RPBE gives the (100) face of AlCo4Fe3 (P4/mmm) (remark: on the FeCo side of (100), O next to Fe, H to Co and Fe) an activation barrier Ea for dissociating gaseous H2O on the surface, calculated with the RPBE functional of 0.52 eV, a RPBE energy barrier for H2O dissociation from the molecularly adsorbed state of 0.71 eV and a RPBE energy of the H2O dissociation transition state relative to the gas-phase molecule and clean surface of 0.52 eV.

r2SCAN+U+rVV10 predicts that Br6CaCs2V (R-3m) has an average volume per atom of 33.4 Å^3/atom.

r²SCAN gives B3Fe2 (P6_3/mmc) a log-log slope of magnetic moment versus volume of 9.15 and a modulus of hydrostatic compression of 283 GPa.

r2SCAN shifted to the HSE06 gap predicts that Fe2RaS3 (Amm2) has a calculated E_onset − Eg of 0.00 eV, a direct optical absorption onset E_onset at 10 μm⁻¹ of 2.17 eV, a linear absorption coefficient (direct transitions, 589 nm) of 0.00 per μm and a η_max of an ideal 0.5 μm thick solar cell (direct transitions only) of 19.4 %.

r2SCAN+rVV10 gives CsErSe3Zn (Cmcm) an rms vibrational amplitude of Zn in the a direction at 298 K of 0.113 Å, an rms vibrational amplitude of Zn in the b direction at 298 K of 0.130 Å, an rms displacement of Zn along c at 298 K of 0.099 Å, an rms vibrational amplitude of Se in the a direction at 298 K of 0.100 Å, an rms vibrational amplitude of Se in the b direction at 298 K of 0.110 Å and an rms displacement of Se along c at 298 K of 0.099 Å.

r2SCAN with HSE06 band edges predicts that S vacancy in Bi4Cu4S9 (Pnma) (site 4c at 0.19 0.25 0.25, in the growth that favours it most) (remark: further charges may be stable) has a formation energy (charge 0, Fermi level at VBM) of 0.61 eV, a formation energy (charge -1, Fermi level at VBM) of 1.76 eV and a formation energy (charge -2, Fermi level at VBM) of 2.78 eV.

r²SCAN predicts that ordered Ba0.5Sr0.5CdSi0.75Ge0.25 (I4mm) (on the lattice of Ba2Sr2Mg4Si3Ge) has a lowest optical-branch frequency at the BZ center (negative for an imaginary mode) of 65.24 cm-1.

r2SCAN, harmonic gives silver gallium sulfide (R-3m) a r2SCAN-calculated lowest optical vibrational frequency at Γ (minus sign for imaginary modes) of 56 cm-1, a highest zone-centre mode frequency from r²SCAN, neglecting LO–TO splitting of 309 cm-1, a r2SCAN minimum phonon frequency ω_min over cell-doubling modes (< 0 if imaginary) of 31 cm-1, a r2SCAN most negative phonon frequency (0 if no imaginary modes) of 0 cm-1, a highest frequency in the r²SCAN phonon dispersion of 323 cm-1 and an avg. phonon freq. (DFT, r2SCAN) of 160 cm-1. Experimentally, AgGaS2 (I-42d) has a highest zone-centre phonon of 368 cm⁻¹ (a transverse E mode).

r²SCAN gives the (02-21) face of CaO6RhSr3 (R-3c) (terminated by O over O, SrCaO (out of SrCaO2) and O) a WF of 4.22 eV.

r2SCAN+rVV10 gives Br2Cs5H3 (C2/m) an electron band mass of 1.00 m_0.

r2SCAN+SOC gives AgCu5 (Cmmm) an average volume per atom of 12.4 Å^3/atom.

r²SCAN predicts that NiPtRh2Sc4 (R-3m) has an average volume per atom of 16.6 Å^3/atom.

r²SCAN predicts that Cu6P3Sr2 (P-62m) has a N_4d(EF) of Sr in states/(eV·Sr atom) of 0.20, a N_3d(EF) of Cu in states/(eV·Cu atom) of 0.080 and a N_3p(EF) of P in states/(eV·P atom) of 0.19.

r²SCAN gives α-Bi2Pd (C2/m) an unscreened free-carrier plasma energy ħω_p of 4.82 eV, a minimum Drude plasma frequency over polarization directions of 4.13 eV, a position of the lowest plasmon resonance of 15.27 eV, a localized surface plasmon resonance quality factor −ε1/ε2 at 633 nm of 0.29, a solar energy absorption of an opaque layer of 33 % and a visible light transmittance of a 10 nm film of 16 %.

PBEsol+DMFT at 600 K, paramagnetic predicts that NiO2Rb (I-42d) (double counting: following, bands: pbesol, kelvin: 600) has a calculated energy gap of the paramagnetic state from dynamical mean-field theory of 2.4 eV, a maximum persistent local moment μ_loc (one Cartesian component, paramagnetic DMFT) of 2.61 Bohr magnetons and a highest DMFT-calculated instantaneous local moment along the quantization axis of 2.67 Bohr magnetons.

r²SCAN predicts that BaLaMg2Sn2 (P-3m1) has an interband ε2 at 3 eV of 12 and an interband ε2 at 5 eV of 6.4.

HSE06+SOC predicts that electrons as charge carriers in cubic potassium calcium chloride has a maximum power factor divided by relaxation time at 300 K of 2.8 ×10¹⁰ W/(m K² s), a maximum power factor divided by relaxation time at 600 K of 7.8 ×10¹⁰ W/(m K² s) and a maximum power factor divided by relaxation time at 900 K of 14 ×10¹⁰ W/(m K² s).

GGA-PBEsol predicts that a neutral Ni vacancy in Zr2Pt3NiSi4 (P-4m2) (40-atom cell) (remark: doubtful: the average over energy may be far from the value at the Fermi level itself, and can even change the other way) has a N(E) within ~0.4 eV of EF of 0.367 states/eV per atom.

SG4 predicts that Te substituting for P (site 4 of 4) in Al6NP4As (Pm) (1 in 8) has a calculated E_gap (HOMO-LUMO) of 0.000 eV.

PET-OMAD-S (machine-learned potential) predicts that ordered Mg0.25Cd0.75Se0.75Te0.25 (Pmm2) (-0.5% biaxial strain in the (001) plane) has an average volume per atom of 23.0 Å^3/atom.

r2SCAN+rVV10 gives BaSr2SnN (P4/mmm) a product of resistivity and electron mean free path along the least favourable axis of 25.3 ×10⁻¹⁶ Ω m² and a current spin polarization of -35 %.

r²SCAN gives GaGe2Ni2 (Pmmn) an abs. cross section per particle volume (small sphere in water, 400–700 nm) of 16 μm²/μm³ and an abs. cross section per particle volume (small sphere in water, 700–1350 nm) of 4.3 μm²/μm³.

r²SCAN gives La6CuAl (I4/mmm) an intraband plasma frequency of 2.50 eV, a root-mean-square Fermi velocity of 2.63 ×10⁵ m/s, an electrical resistivity times electron MFP of 23.2 ×10⁻¹⁶ Ω m², a minimum plasma frequency of 1.86 eV, an ωp,max of 2.77 eV and a resistivity scaling figure of merit ρλ for the best axis of 19.9 ×10⁻¹⁶ Ω m².

SevenNet-0 (machine-learned potential) gives AgAuIn2 (Pm) a lowest optical-branch frequency at the BZ center (negative for an imaginary mode) of 35.42 cm-1.